First-principles data

When BaO6PbTe [P312, #149] is calculated with DFT (r2SCAN), the computed smallest direct gap is 2.43 eV and the computed Eg (with SOC) is 2.38 eV. We ran DFT-LDA on a (100)-oriented stannite Cu2GeHgTe4 surface (d_slab = 9.2 Å) (remark: doubtful: it includes the strain energy of another functional's geometry) and found that its γ_surf is 0.7 J m-2. When La5CoBi2 intermetallic [Pbam, #55] is calculated with r²SCAN+rVV10, the shear modulus μ is 26.4 GPa, the Young's modulus (Y) is 66.8 GPa, the Poisson's coefficient ν is 0.27, the crystallographic density Dx is 7.70 g/cm³, the incompressibility K is 45.6 GPa and the universal anisotropy index (5G_V/GR + KV/KR − 6) is 0.49. We ran DFT (r2SCAN) on PrPa2Ni3 intermetallic [Cmcm, #63] and found that its crystallographic density Dx is 10.94 g/cm³, its ΔE vs. competing phases is 39 meV per atom and its N(EF) is 1.06 per eV per atom. We ran DFT (r2SCAN) on a (001)-oriented nickel digermanide surface [Cmce, #64] (2 Ge termination above Ge) and found that its work function is 4.6 eV. We ran DFT (r2SCAN) on kesterite-type copper zinc silicon selenide (remark: signs depend on the cell's orientation) and found that its ionic contribution to the Pockels coefficient r41 is 0.50 pm/V, its ionic contribution to the Pockels coefficient r63 is 0.29 pm/V, its ionic contribution to the Pockels coefficient r51 is 0.08 pm/V and its ionic contribution to the Pockels coefficient r13 is -0.17 pm/V. When B2Gd2GeO8 [Pbcn, #60] is calculated with DFT (r2SCAN), the absolute value of eQV_zz/h at the germanium nucleus is 27.2 MHz, the highest ν_NQR(Ge) is 4.49 MHz, the principal EFG component Vzz at the B site is -0.58 ×10²¹ V/m², the ηQ(B) is 0.35, the absolute value of eQV_zz/h at the boron nucleus is 0.573 MHz and the highest ν_NQR(B) is 0.293 MHz. We ran DFT (r2SCAN) on lanthanum germanide (La2Ge) [Pnma, #62] and found that its Ge 4p electron count per atom (filled states) is 2.9 and its Ge 4p-band center vs. EF (occupied states) is -1.56 eV. We ran r²SCAN+U+rVV10 on potassium cadmium manganese chloride (KCdMnCl5) [C2/c, #15] and found that its Néel transition temperature is 2.5 K, its magnetic transition temperature from mean-field theory (MFT) is 3.4 K, its paramagnetic Curie temperature θp is -3.4 K, its magnon bandwidth is 0.35 meV, its maximum magnon velocity v_max is 0.26 km/s and its velocity of the slowest spin waves is 0.12 km/s. When the (110) surface of Sr6Cr2RuO12 [C2/m] (ending in Sr over O, CrO, O, Sr, O, Sr, O and RuO) is calculated with DFT (r2SCAN), the work function is 2.8 eV. We ran DFT (r2SCAN) on copper mercury lead telluride (Cu2HgPbTe4) [I-42m, #121] and found that its volume is 31 Å³/atom. We ran PET-OMat-S+D3(BJ) (machine-learned potential) on ZrPbO4 [I-4m2] and found that its min. optical phonon freq. at Γ (imag. as negative) is 107.9 cm^-1, its Tr(κL)/3 at 300 K is 4.438 W m-1 K-1, its κL perpendicular to c at 300 K is 5.596 W m-1 K-1, its κL along the c axis at 300 K is 2.120 W m-1 K-1 and its average κL at 300 K (isotopically pure) is 4.447 W m-1 K-1. When a (10-10) slab of Pt3Cu2 intermetallic [P-3m1, #164] (d_slab = 4.7 Å) is calculated with hybrid DFT (HSE06), the computed bandgap is 0.0 eV. When radium cerium europium oxide (RaCe2EuO6) [Pmc2_1, #26] is calculated with DFT (r2SCAN), the volume is 17 Å³/atom. We ran DFT (r2SCAN) on Cr2Co3Ir3 intermetallic [P-6m2, #187] and found that its m(Co) is 1.92 μB and its m(Ir) is 0.51 μB. When copper cobalt fluoride (Cu2CoF6) [C2/m, #12] is calculated with r²SCAN+U, the absolute value of eQV_zz/h at the cobalt nucleus is 82.2 MHz and the highest ν_NQR(Co) is 17.6 MHz. We ran DFT (r2SCAN) on Ir2ZnSn2 [Immm] and found that its closest Ir–Zn contact distance is 2.50 angstrom and its closest Ir–Sn contact distance is 2.77 angstrom. We ran HSE06+D3 on ZrTiSnS6 [R3] (+2% biaxial strain in the (0001) plane) and found that its volume is 23 Å³/atom. We ran r²SCAN+rVV10 on ScNiBi(110) (F-43m) with a Cu(110) (Fm-3m) overlayer (remark: this method failed a lab check: work of separation) and found that its ideal work of separation is 2.51 J m-2. When MgPd2Au intermetallic [P4/mmm, #123] is calculated with DFT (r2SCAN), the reflectance at 450 nm is 58 %, the reflectance at 550 nm is 58 %, the reflectance at 633 nm is 60 % and the reflectance at 650 nm is 59 %. We ran DFT (r2SCAN) on potassium cadmium hafnium sulfide (K2CdHfS4) [P2/m, #10] and found that its electron effective mass along b is 0.26 m_e, its [101]-direction electron mass is 1.1 m_e and its electron effective mass along an axis tilted 7 degrees from [10−1] is 36 m_e. When V3W5 intermetallic [Im-3m, #229] is calculated with DFT (PBEsol), the near-Fermi-level density of states (DOS, window half-width ≈ 0.2 eV) is 0.529 states/eV per atom, the G_VRH is 108.0 GPa, the E_VRH is 287.0 GPa, the elastic stiffness coefficient c11 is 455.6 GPa, the elastic stiffness coefficient c12 is 191.3 GPa and the elastic stiffness coefficient c44 is 94.31 GPa. In experiments on CoFe (Pm-3m), the volume is 11.66 Å³/atom (diffraction). We ran HISS on CsCl-type CoFe and found that its volume is 12 Å³/atom. When LaIn2 intermetallic [P6/mmm, #191] is calculated with DFT (r2SCAN), the absolute value of eQV_zz/h at the indium nucleus is 70.7 MHz and the highest ν_NQR(In) is 11.8 MHz.